Computed values

r²SCAN+rVV10 run on TlTaBr5Cl3 (P-1, No. 2) finished: volume = 29.2 Å³ per atom
DFT (LDA) run on Ca2ZnH6 (Fm-3m, No. 225) finished: calculated band gap = 0.32 eV
r²SCAN+rVV10 run on RbMnCrTe3 (P3m1, No. 156) finished: volume = 28.8 Å³ per atom
DFT-PBEsol run on TiRu (Pm-3m, No. 221), constrained to the HfRu lattice finished: calculated band gap = 0.00 eV [measured: unstrained TiRu (B2, Pm-3m): band gap = 0 eV (a metal, no gap)]
a learned potential, harmonic, on a structure that the potential relaxed and DFT didn't run on TiH3 (Pm-3n, No. 223) finished: lowest optical phonon at Γ (negative if imaginary) by a learned potential = 261 cm⁻¹, highest phonon at Γ without the LO shift by a learned potential = 1426 cm⁻¹, lowest phonon among the waves that double the cell (negative if imaginary) by a learned potential = -136 cm⁻¹, most imaginary phonon (negative, or 0 if there is none) by a learned potential = -136 cm⁻¹, top of the phonon spectrum by a learned potential = 1426 cm⁻¹
r²SCAN+rVV10 run on PdClF (P2_1, No. 4) finished: volume = 18.0 Å³ per atom
DFT-PBEsol run on rutile OsO2, +3% (001) biaxial strain finished: volume = 10.9 Å³ per atom [measured: unstrained OsO2 (P42/mnm): volume = 10.75 Å³/atom (diffraction)]
hybrid DFT (HSE06) run on NaLi2Sb (I-4m2, No. 119) finished: calculated band gap = 1.22 eV
DFT (r2SCAN) run on KCuF2 (I4_1/amd, No. 141) finished: net magnetic moment = 0.00 μB per atom
r²SCAN+rVV10 run on Cs2KAgF6 (Fm-3m) finished: density = 4.60 g/cm³, energy above competing phases = -40 meV/atom, cohesive energy = 3.51 eV/atom
DFT (r2SCAN) run on Sr(SCN)2 (C2/c, No. 15) finished: density = 2.52 g/cm³, energy above competing phases = 144 meV/atom, cohesive energy = 5.21 eV/atom
DFT (r2SCAN) run on ZrHfN2 (R-3m, No. 166) finished: volume = 11.8 Å³ per atom